Calculated properties

We ran r2SCAN+U on monoclinic CrGeLiO₄ in No. 10 and found that its max. atomic moment is 2.40 μ_B, its magnetisation μ0M is 0.00 T and its energy change from FM to the most stable non-FM ordering is -52 meV per magnetic atom. We ran r2SCAN meta-GGA on double perovskite Ba₂MgO₆U and found that its density is 7.12 g/cm³, its decomposition energy (negative if stable) is -18 meV per atom and its cohesive energy (E_coh) is 6.14 eV per atom. We ran rigid-ion Morse (force field) on rutile GeO₂ in No. 136 (+1.5% (001) biaxial strain) and found that its atomic volume is 9.6 Å3/atom. In experiments on unstrained GeO2 (P42/mnm), the volume is 9.20 Å³/atom (diffraction). When tetragonal RbS₄TaTl₂ in No. 121 is calculated with HSE06 hybrid DFT, the calculated smallest direct band-gap energy Eg,dir is 3.60 eV. We ran LDA (VWN) on AlB2-type B₂Y (-1.2% (0001) biaxial strain) and found that its calculated band gap is 0.00 eV. Experimentally, unstrained B2Y (P6/mmm) has a band gap of 0 eV (metallic, no gap). When rhombohedral AgLuS₂ in No. 166 is calculated with r2SCAN+rVV10, the atomic volume is 20.3 Å3/atom. We ran r2SCAN+D4 on Bi2Ge2Sb2Se3 in P-3m1 and found that its heat of formation is -0.20 eV per atom. We ran r2SCAN meta-GGA on CsLiCd3S4 in R3m and found that its calculated band gap is 1.83 eV. We ran r2SCAN meta-GGA on tetragonal Ge₂Rh₂Th in No. 139 and found that its density is 10.69 g/cm³, its decomposition energy (negative if stable) is 23 meV per atom, its cohesive energy (E_coh) is 5.84 eV per atom and its density of states at the Fermi energy is 0.64 per eV per atom. We ran LDA (VWN) on ScNiSb in F-43m (on the lattice of ScPdSb) and found that its magnetization M is 0.00 μB/atom. We ran r2SCAN meta-GGA on cubic HfPt₂Sn in No. 225 (at the lattice parameters of HfNi₂Sn) and found that its DOS within ~0.2 eV of EF is 0.427 states/eV per atom and its average Fermi velocity is 6.992 10⁵ m/s. We ran r2SCAN+U on monoclinic CrLi₂O₃ in No. 12 and found that its density is 3.77 g/cm³ and its decomposition energy (negative if stable) is 18 meV per atom. When tetragonal AsFeNa in No. 129 is calculated with r2SCAN meta-GGA, the atomic volume is 18.9 Å3/atom. When rhombohedral MgPb₂Rh₄Sc in No. 166 is calculated with r2SCAN meta-GGA, the atomic volume is 16.8 Å3/atom. We ran GGA-PBEsol on Ni2MnF6 in P42/mnm and found that its magnetization M is 0.00 μB/atom. We ran GGA-PBEsol on monoclinic FeKSe₂ in No. 15 (+2% biaxial (001) strain at constant perpendicular cell length) and found that its calculated band gap is 0.34 eV. We ran Boltzmann equation in r2SCAN on orthorhombic HgNa₂Sb₂Sr in No. 26 (temperature: 300) and found that its mean κ_lat at room temperature obtained by solving the phonon Boltzmann equation with r2SCAN force constants is 0.40 W m-1 K-1. We ran GGA-PBE on orthorhombic BaP₂Pd in No. 63 and found that its calculated smallest direct band-gap energy Eg,dir is 0.89 eV. When sphalerite SeZn (+2.25% (001) biaxial strain) is calculated with PBEsol on HSE06 bands + spin-orbit coupling, the electron mobility averaged over all directions at room temperature is 757.9 cm2/V·s, the mean electron mobility in the plane of strain at room temperature is 757.2 cm2/V·s, the μe at room temperature (⊥ strained plane) is 759.2 cm2/V·s, the directionally averaged hole mobility at room temperature is 103.4 cm2/V·s, the μp (∥ strained plane, avg., 300 K) is 84.32 cm2/V·s and the p-type carrier mobility at room temperature, perpendicular to the plane of applied strain is 141.4 cm2/V·s. In experiments on unstrained SeZn (F-43m), the electron mobility is 0.053 m²/(V s) (300 K) and the hole mobility is 28 cm²/(V s) (298 K). We ran HSE06, of the electrons alone, at long wavelengths on Rb2Li2GeO4 in P-1 and found that its n_max − n_min is 0.023 and its optical refractive index is 1.627. When trigonal AsNOTh₂ in No. 156 is calculated with r2SCAN meta-GGA, the calculated smallest direct band-gap energy Eg,dir is 1.36 eV. When TaRuRhAl in P4mm is calculated with PET-OMat-S (machine-learned potential), the atomic volume is 14.8 Å3/atom. We ran r2SCAN meta-GGA on cubic Al₄Cu₃LaO₁₂ in No. 204 and found that its density is 5.65 g/cm³ and its cohesive energy (E_coh) is 5.57 eV per atom. We ran VASP (LDA) on the Cd knock-out event in InP at −1% lattice strain and found that its atomic displacement threshold energy (Ed) is 7.64 eV, its energy barrier to the displaced atom's return is 0.469 eV and its volume change due to lattice relaxation around the pair is -13.5 Å³.